Calculated properties

Calculations on S_O (next to 2 Cr and 1 Ta) in orthorhombic ZrTaCr2O8 [Cmmm] (1 in 16) with hybrid DFT (HSE06) yield a total magnetization of the cell of 10 Bohr magnetons and a maximum local spin moment of 2.751 Bohr magnetons.
Calculations on the (100) face of tetragonal Ti2CrRh [P4/mmm] (terminated by 2 Ti over CrRh) with DFT (r2SCAN) yield an electron work function of 3.68 eV.
With DFT (r2SCAN), we obtain for trigonal MgAg2In2 [P-3m1] a DOS at the Fermi level of 0.20 per eV per atom.
With DFT-PBEsol, we obtain for monoclinic CaNaAuGeS4 [C2] a theoretical band gap of 1.61 eV.
With DFT (r2SCAN), we obtain for hexagonal WNiP [P-62m] a relative increase in electrical resistivity with temperature at room temperature of 0.38 % per K, a ρ(77 K) of 15 μΩ cm, a 8 nm wire resistivity at room temperature along the best of three axes of 130 μΩ cm, a current-weighted MFP at room temperature of 2.4 nm, a τ_Drude (300 K) of 5.5 fs and an electron thermal conductivity ke at room temperature (WF law) of 7.1 W m⁻¹ K⁻¹.
With r²SCAN with hybrid band edges, we obtain for an a-P0.7La0.3O2.2/GaN stack (remark: a learned potential made the glass; this method failed a lab check: barrier for electrons) a conduction band offset (insulator minus the semiconductor) of 4.26 eV.
In the lab, Dy2Al3Si2 (C2/m) shows a volume of 18.85 Å³/atom (diffraction). With DFT (r2SCAN), we obtain for monoclinic Dy2Al3Si2 [C2/m] an average volume per atom of 18.9 Å^3/atom.
Calculations on C6H9KO8 [P21] with r²SCAN+rVV10 yield a theoretical energy gap of the non-polar reference of 1.98 eV.